Computed values

At the r2SCAN level, MgZnNF [R-3m] shows an atomic volume of 10.8 Å³ per atom.
According to RPBE, ScMgIn [P3m1] (compare: mixture) has a GGA-RPBE atomic volume of 23.27 Å³ per atom and a RPBE formation energy of -0.254 eV/atom.
According to HSE06, ScSBr [P3m1] has a calculated Eg^dir of 4.01 eV.
At the r2SCAN level, LaTh2O4N [Imm2] shows a ΔEf of -3.48 eV/atom.
According to PBE+U, Mn5Nb2O12 [R-3] has a mass density of 4.92 g/cc.
According to r2SCAN, BaCO3 (barium carbonate) [R3m] (+4.5% uniaxial strain along [0001]) has an atomic volume of 15.3 Å³ per atom. Experimentally, unstrained BaCO3 (Pnma) has a volume of 15.22 Å³/atom (diffraction).
According to r²SCAN with spin-orbit coupling, AlGeTe3 [R-3] has a spin splitting at the top of the valence band with the r2SCAN meta-GGA of 0.000 meV, an αR (VBM, r2SCAN) of 0.00 eV Å, a r²SCAN spin-splitting energy ΔE at the CBM of 0.000 meV, a Rashba coupling strength αR at the bottom of the conduction band in r2SCAN of 0.00 eV Å and a valence-band-edge valley splitting calculated with r²SCAN of 0.000 meV.
At the PET-OMAD-S (machine-learned potential) level, K4BeP2 [R-3m] shows a second-order elastic constant C44 of 2.37 GPa, a Poisson's ratio (Voigt–Reuss–Hill average) of 0.347, a polycrystalline longitudinal elastic wave velocity vl of 3.890 km/s, a vt (polycrystal) of 1.883 km/s and a Debye characteristic temperature from elastic data of 200.0 K.
According to PBE, HfTiSi2O8 [Cmmm] (2 + 2 superlattice) has an avg. distance from Hf to its 6 NNs of 2.067 Å.
At the PBEsol level, MAX-phase Ti2GaC (on the lattice of Ti2AlC) shows an electronic DOS in a window of about ±0.2 eV centered on the Fermi energy of 0.338 states/eV per atom.
At the PBEsol level, SrCl2 (strontium dichloride) [Pnnm] shows a Debye characteristic temperature from elastic data of 166.2 K. In the lab, SrCl2 (fluorite, Fm-3m) shows a Debye temperature of 236.7 K (single crystal, 298 K, from elastic constants, isotropic Hill average from single-crystal elastic constants, Brillouin scattering).
At the r2SCAN level, CaF2 (calcium difluoride) [P42/mnm] shows a mass density of 2.73 g/cc and a cohesion energy of 5.44 eV/atom. Experiment gives CaF2 (Fm-3m) a cohesive energy of 1548 kJ/mol. Experiment gives CaF2 (fluorite, Fm-3m) a density of 3.2 g/cm³ (colorless).